Formula; Symmetry; Case; experiment; Functional; Remark; Result
NaPtPuO6; #163; -; -; r²SCAN; -; formation energy -1.69 eV/atom
orthorhombic ZnSb; Pbca; -; bulk modulus = 54.8 GPa (roughly, at 300 K, from ultrasonic elastic constants); optB88-vdW; -; bulk modulus 48 GPa
Sc2Mg2CuAuZn2; #115; -; -; r²SCAN; -; "reflectance (450 nm) 34 %; reflectance (550 nm) 42 %; reflectance (633 nm) 55 %; reflectance (650 nm) 59 %"
Cd2HgTe3; Cmc21; (100) surface, 13.8 Å film; -; HSE; -; "mean distance to the nearest neighbour 2.797 Å; distance between the film's outermost nuclei 12.00 Å; shortest distance between two atoms 2.768 Å"
MgAg2SiSSe3; Cm; -; -; GGA-PBEsol; -; volume 23.6 Å³/atom
LiErSe2; R-3m; (0001) surface, ending in half a plane of Li over Se, from the bulk band edges; -; r²SCAN; 4f levels left out; surface ionization energy 4.57 eV
Mg2GaPN4; #31; +0.8% biaxial strain parallel to (001); -; GGA-PBEsol; -; calculated band gap 2.44 eV
CaFeInO4; #63; -; -; r2SCAN+U; -; "shear modulus 30.3 GPa; Young's modulus 83.1 GPa; Poisson ratio 0.37; density 4.65 g/cm³; hydrostatic bulk modulus 102 GPa; universal anisotropy index 3.1"